First-principles data

Compound, Space group, System, Method, Cell volume per atom [Å^3/atom], lab value
orthorhombic K2CsI2Br, Immm, -, PET-OMat-S (machine-learned potential), 48, -
orthorhombic nickel monosilicide, Pmmn, -, PET-MAD-S 1.6 (machine-learned potential), 11, NiSi (Pnma): volume 12.15 Å³/atom (diffraction)
Cs4(O2)3, P1, -, r2SCAN meta-GGA, 23, -
RbTlI2Br2, Pnna, -, HSE06 hybrid DFT, 47, -
rocksalt silver(I) fluoride, Fm-3m, -, r2SCAN meta-GGA, 15, volume 14.89 Å³/atom (diffraction)
cubic ZrCo4In, F-43m, -, r2SCAN meta-GGA, 14, -
orthorhombic La3SbSe6, Cmc2_1, -, r2SCAN+rVV10, 30, -
pyrochlore Lu2V2O7, Fd-3m, -, r2SCAN+U, 11, -
chalcopyrite zinc silicon phosphide, I-42d, -, r2SCAN+rVV10, 19, -
L10 AuCu, P4/mmm, -, PET-OMat-S (machine-learned potential), 15, volume 14.39 Å³/atom (diffraction)
monoclinic CdN3, P2_1/c, pressure: 4 GPa, HSE06+D3, 14, -
trigonal Sc4Pt2Cu3, P-3m1, -, r2SCAN meta-GGA, 17, -
orthorhombic NH4At, Imm2, "(001) biaxial strain, ε = +1%", N12, 18, -
monoclinic Cs2USb2S6, C2/m, -, r2SCAN+rVV10, 33, -
hexagonal PuPt5, P6/mmm, -, r2SCAN meta-GGA, 18, -
monoclinic ZrTi3Bi2, C2/m, -, r2SCAN meta-GGA, 24, -